According to rev-vdW-DF2, PtSnS2Te2 (space group P2/m) (-1.2% isotropic strain within the (001) plane) has an a of 5.679 Å, a b-axis length of 3.885 Å, a cell parameter along the c axis of 6.717 Å, a ρ_calc of 7.119 g/cc, a mean nearest-neighbour distance of 2.556 Å and a shortest Pt–neighbor distance in the first coordination shell of 2.417 Å.
At the LDA level, ZnPdLa2As2O2 (space group P-4m2) (+0.8% isotropic strain within the (110) plane) shows a DOS within ~0.2 eV of EF of 0.462 states/eV per atom.
According to r2SCAN with HSE06's shift, a-Ga28Sb12Se60 (remark: a learned potential made the glass) has an optical constant n at 1550 nm of 2.751.
According to r2SCAN+rVV10, Np2CrK2S6 (space group C2/m) has a net magnetization of 0.9 μB/atom.
According to r²SCAN, Mo2WTaAs4 (space group Pmm2) has a ρ_calc of 10.80 g/cc, a mean nearest-neighbour distance of 2.558 Å, an a of 3.357 Å, a b-axis length of 6.730 Å, a cell parameter along the c axis of 5.827 Å and a mean distance between the arsenic site and the 6 closest atoms of 2.568 Å.
At the r2SCAN with HSE06 band edges level, a substitutional fluorine impurity at the selenium site in Be3ZnSe4 (space group P-43m) shows a (-/+) thermodynamic transition level above the valence band edge of 2.19 eV and a (-/+) thermodynamic transition level below the conduction band edge of 1.37 eV.
According to r²SCAN, Bi3Ni2Te (space group C2/m) has an average net Bader charge per Ni atom of -0.16 e, an average net Bader charge per Bi atom of 0.19 e and an average net Bader charge per Te atom of -0.23 e.
At the SOGGA level, AuSbAs (space group P2_13) shows a DOS within ~0.4 eV of EF of 0.386 states/eV per atom.
At the r²SCAN level, In2Mo2O7(SeO3)2·H2O (space group C2/c) shows an average net Bader charge per In atom of 2.08 e, an average net Bader charge per Mo atom of 2.79 e, an average net Bader charge per H atom of 0.65 e, an average net Bader charge per Se atom of 2.12 e and an average net Bader charge per O atom of -1.09 e.
At the HSE06 level, electrons in NaTbS2 (space group R-3m) shows a S (600 K, doping 1e+18 cm⁻³) of -619 uV/K, a S (600 K, doping 1e+19 cm⁻³) of -421 uV/K, a S (600 K, doping 1e+20 cm⁻³) of -229 uV/K and a S (600 K, doping 1e+21 cm⁻³) of -80 uV/K.
At the HSE06 level, CdZn2O3 (space group Cc) shows an a of 5.783 Å, a b-axis length of 10.09 Å, a cell parameter along the c axis of 5.745 Å, a ρ_calc of 6.095 g/cc, a mean nearest-neighbour distance of 2.010 Å and a cell angle beta (conventional cell) of 108.8 °.
At the r²SCAN level, NbLi5O5 (space group C2/c) shows a square root of the a-axis mean-square displacement of Li at 298 K of 0.106 Å, a Li rms displacement from equilibrium along b, ⟨u_b²⟩^(1/2), at 298 K of 0.117 Å, a u_rms of Li along c at 298 K of 0.106 Å, a square root of the a-axis mean-square displacement of Nb at 298 K of 0.066 Å, a Nb rms displacement from equilibrium along b, ⟨u_b²⟩^(1/2), at 298 K of 0.066 Å and a u_rms of Nb along c at 298 K of 0.066 Å.
At the r2SCAN + SOC level, holes in melilite-type V2ZnNa2O7 shows a (S²σ/τ)_max at T = 300 K of 7.9 ×10¹⁰ W/(m K² s), a (S²σ/τ)_max at T = 600 K of 14 ×10¹⁰ W/(m K² s) and a (S²σ/τ)_max at T = 900 K of 17 ×10¹⁰ W/(m K² s).
At the HSE06 level, cobalt(II) sulfide (space group P4/nmm) shows a calculated bandgap energy of 0.0 eV.
According to r2SCAN+rVV10, ZnCaK2As2 (space group Ibam) has a me*[001] of 0.18 m_0, an electron effective mass along a of 0.23 m_0 and a me*[010] of 0.26 m_0.
According to GGA-PBEsol, MoAsP (space group Pca2_1) ((2+2) SL) has a DOS within ~0.4 eV of EF of 0.246 states/eV per atom.
At the r²SCAN level, Ga3Au4La2Ge (space group P-4m2) shows an interband ε2 at 0.5 eV of 69, an interband ε2 at 0.75 eV of 36, an interband ε2 at 1 eV of 27, an interband ε2 at 1.25 eV of 20, an interband ε2 at 1.5 eV of 19 and an interband ε2 at 2 eV of 18.
At the r²SCAN level, SnGaPt2Ca (space group P4/nmm) shows an unscreened intraband plasma energy of 4.66 eV, a minimum principal-axis bare plasma energy ħω_p,min of 2.93 eV, a first (lowest) plasmon energy of 14.04 eV, a LSPR quality factor −ε′/ε″ (λ = 633 nm) of 1.1, a solar absorptance at zero transmittance of 34 % and a T_lum (film thickness 10 nm) of 42 %.
At the r²SCAN level, UGd2N4 (space group Pbam) shows a Néel point of 12 K, a MFA critical temperature Tc of 18 K, a θCW of 12 K, a magnon bandwidth W of 2.5 meV, a maximum magnon velocity of 0.22 km s⁻¹ and a minimum spin-wave velocity of 0.14 km s⁻¹.
According to r²SCAN, Al3BP3As (space group Pmm2) (-0.75% isotropic strain within the (001) plane) has a lowest zone-center optical phonon frequency (negative if imaginary) of 98.62 cm-1.
According to HSE12s, a (100)-oriented surface of ZnCoIr2 (space group I-4m2) (7.4-Å-thick slab) has a net magnetization of 0.7 μB/atom.
According to PET-OMat-S (machine-learned potential), CrRbSe2O8 (space group P-3) has an atomic volume of 16 Å^3/atom.
At the HSE06 level, ScGeNO2 (space group Imma) (remark: doubtful: it includes the strain energy of another functional's geometry) shows an E_form of -1.8 eV atom⁻¹.
At the HSE06+D3(BJ) level, ScGeTe3 (space group P-31m) (at the lattice parameters of ScSiTe3) shows a lowest zone-center optical phonon frequency (negative if imaginary) of 60.62 cm-1.
At the r2SCAN with HSE06 band edges level, a missing oxygen atom in ScLi2IO6 (space group R3) (Wyck. 9b, frac. coords. 0.05 0.68 0.29) (remark: further charges may be stable) shows a (+/2+) thermodynamic transition level above the valence band edge of 1.96 eV, a (+/2+) thermodynamic transition level below the conduction band edge of 2.71 eV, a (0/+) thermodynamic transition level above the valence band edge of 2.15 eV and a donor ionization energy (0/+) of 2.52 eV.
According to GGA-PBEsol, Nb5HfN6 (space group P-6m2) has an E_form of -1.4 eV atom⁻¹.
According to r²SCAN, Na2K4TeO6 (space group P2_1/c) has a frequency of the strongest IR mode of 529 cm-1, an integrated intensity of the strongest infrared absorption band of 660 km/mol, a total infrared absorption intensity of 5149 km/mol and a highest LO frequency of the IR-active modes of 630 cm-1.
At the SCAN+rVV10 level, ordered In0.75Al0.25P0.75As0.25 (space group Amm2) (-1.2% isotropic strain within the (010) plane) shows an energy difference ΔE with respect to the unstrained lattice of 3.439 meV per atom and a mean in-plane stress σ∥ (positive = tensile) of -1.585 GPa.
In the lab, MoO3 (orthorhombic alpha-MoO3, Pnma) shows a smallest direct gap of 3.2 eV (nanostructure, diffuse reflectance spectroscopy). According to HSE06 with spin-orbit coupling, orthorhombic molybdenum trioxide (cell and ions relaxed in r2SCAN+rVV10) has a calculated minimum direct energy gap of 4.23 eV.
At the WC level, ZnPtNbLi (space group F-43m) shows a calculated Eg^dir of 0.764 eV.
According to r²SCAN, Zn2BaAs2 (space group P-3m1) has a constant-volume specific heat capacity at 298 K of 0.288 J/g·K.
Measurements on NaSn4P3O12 (R3c) find a density of 4.099 g/cm³ (calculated from X-ray cell, X-ray diffraction). According to r²SCAN, NaSn4P3O12 (space group R3c) has an E_hull of 0.0 meV per atom, a cohesive energy of 4.99 eV atom⁻¹, a ρ_calc of 3.98 g/cc and a formation energy E_f calculated with spin–orbit coupling (SOC) of -2.064 eV atom⁻¹.